Simulation summary

- cotunnite-type ZrO2 [Pnma]: PBEsol static relative permittivity 26.8 [observed: ZrO2 (phase not stated): static permittivity 25]
- orthorhombic Mg2 P1 Pd5 [Pbam]: r2SCAN R(450 nm) 56 %, R(550 nm) 57 %, R(633 nm) 59 %, R(650 nm) 59 %
- Dy2O3 [Ia-3]: HSEsol (remark: 4f levels left out) calculated minimum direct energy gap 5.49 eV [observed: band gap 5.0 eV]
- tetragonal Ga2 Ge1 Mg1 N4 [I-42m], substitutional C impurity at the N site: r2SCAN with HSE06 band edges zero-phonon energy for hole capture at a centre of charge -1 1.81 eV, reorganization energy for hole capture by the q = -1 defect 0.55 eV, avg. phonon energy (h⁺ capture at q = -1) 61 meV, lower-bound Huang-Rhys factor for capture of a hole by the defect with charge -1 9.0, crossing-point barrier for nonradiative multiphonon hole capture by the center in charge state -1 0.72 eV, luminescence band maximum for radiative capture of a hole by the defect with charge -1 1.26 eV
- orthorhombic Ge1 N1 Zr3 [Cmcm]: r2SCAN magnetic moment per atom 0.00 μB/atom
- C15H22O2 [P21]: r2SCAN+rVV10 shifted to the HSE06 gap direct-transition absorption onset at α = 1 × 10⁴ cm⁻¹ 4.32 eV, calculated blueshift of the absorption onset from the bandgap 0.06 eV, direct-transition absorption onset at α = 10 × 10⁴ cm⁻¹ 5.08 eV, linear absorption coefficient (direct transitions, 589 nm) 0.00 per μm, ideal solar cell efficiency for a 0.5 μm thick absorber with direct absorption only 0.0 %
- orthorhombic Ca1 In4 Mg1 Pd2 [Amm2]: r2SCAN unscreened free-carrier plasma energy ħω_p 4.91 eV, smallest eigenvalue of the unscreened plasma frequency tensor 4.32 eV, lowest plasmon energy 11.59 eV, localized surface plasmon resonance quality factor −ε1/ε2 at 633 nm 0.40, total solar absorptance of an opaque surface 34 %, visible light transmittance of a 10 nm film 25 %
- monoclinic Ga4 Nb1 O8 [C2/m]: r2SCAN average electron effective mass 6.10 mₑ
- tetragonal N2 Sc1 Zr1 [P4/mmm]: PBEsol V/N 11.5 Å^3/atom
- apatite-type Sr5(AsO4)3F(10-11) surface, top layer a half layer of O, then Sr, O, a half layer of O and SrAsO, from the bulk band edges: r2SCAN surface electron affinity χ 1.32 eV
- monoclinic Mg1 O6 Sn1 Zr2 [P2_1/m]: r2SCAN+rVV10 V/N 12.6 Å^3/atom
- tetragonal Au1 Ba2 In3 Pt4 [P-4m2]: r2SCAN DOS at the Fermi level 0.45 per eV per atom
- cubic antiperovskite Ca3SiO: HSEsol calculated band gap 0.43 eV [observed: Ca3SiO (Pnma): band gap 0.87 eV (powder, diffuse reflectance)]
- orthorhombic Bi [Pnma], at a pressure of 6 GPa: LDA (remark: doubtful) N(E) within ~0.2 eV of EF 0.492 states/eV per atom, ⟨vF⟩ 11.46 10⁵ m/s
- orthorhombic Ge1 Se1 Sn1 Te1 [Pmn2_1], temperature: 900, bands: hse06, carriers: holes, doping: 19: perturbation theory (r2SCAN) electronic dielectric constant supplied to AMSET 16.0
- AlP(110) [F-43m] on HfZrO4(001) [P-1] [baddeleyite (001)]: r2SCAN+rVV10 with HSE06 band edges valence band step from HfZrO4 to AlP 2.04 eV, conduction band step from HfZrO4 to AlP -1.07 eV